Computed values

Q: What does HSE06 give for La6SeCl8 in R-3?
A: The calculated energy band gap is 0.00 eV.

Q: What does HSE06 give for AlCrUO6 in P-31c?
A: The calculated energy band gap is 2.63 eV.

Q: What does r2SCAN+rVV10 give for rhombohedral germanium telluride?
A: The calculated energy band gap is 0.51 eV.
Measurements on it find an optical gap of 0.8 eV (crystalline, approximate absorption edge, probably Burstein-shifted above the true gap).

Q: What does HSE06 give for Cd2Si2As3P in C2?
A: The calculated energy band gap is 1.74 eV.

Q: What does DD-r2SCANH give for Ca3WO6 in P21/c?
A: The calculated energy band gap is 5.71 eV.
In experiments on Ca3WO6 (P21/c), the band gap is 3.6 eV (powder, diffuse reflectance).

Q: What does B1WC give for InGaAl2BP5 in Cm?
A: The calculated energy band gap is 1.47 eV.

Task: estimate the r2SCAN result for Ni3Si4 in C2/m.
Answer: calculated energy band gap 0.00 eV

Q: What does r2SCAN give for CaAg2 in Fd-3m?
A: The calculated energy band gap is 0.00 eV.

Task: estimate the PBEsol+DMFT result for NaPb2Fe2N3 in C2/c.
Answer: calculated energy band gap 0.00 eV

Task: estimate the HISS+SOC result for a 2D form of Co2AsTe2 (2L, parallel, top-layer Te over bottom-layer Co).
Answer: calculated energy band gap 0.00 eV

Q: What does mTASK give for Ba2B10O17 in P-1 (on the r2SCAN structure)?
A: The calculated energy band gap is 8.75 eV.

Task: estimate the HSE03 result for TeO3 (tellurium trioxide) in R-3c (+1.6% biaxial strain parallel to (10-10)).
Answer: calculated energy band gap 2.44 eV
When unstrained TeO3 (VF3-type rhombohedral (phase I, beta-TeO3), R-3c) is measured, the band gap is 3.25 eV (powder).